DFT results

- Br12 Cs1 Ge4 H12 N3 (R3, #146): DD-r²SCANH with spin-orbit coupling calculated band gap 2.7 eV
- Cu1 Ga1 Se1 Te1 (R3m, #160): HSE12 calculated band gap 0.0 eV [measured: Cu1 Ga1 Se1 Te1 (I-42d): band gap = 1.4 eV (film, optical transmittance and reflectance)]
- Ba2MnRuO6 (C2/m): r²SCAN calculated band gap 0.2 eV
- Ba1 Pb1 Te2 (R-3m, #166): HSE06 calculated band gap 2.2 eV
- ordered Sr<sub>1.25</sub>Ca<sub>0.75</sub>Si (Pm, #6): r²SCAN calculated band gap 0.7 eV
- BaHI3O9 (P21/c): HSE06 calculated band gap 4.7 eV
- HfNi5 (F-43m): r²SCAN calculated band gap 0.0 eV
- As2 Ba3 Br3 P1 Sr3 (Cm, #8), +2.4% (010) biaxial strain: HSE06 calculated band gap 2.0 eV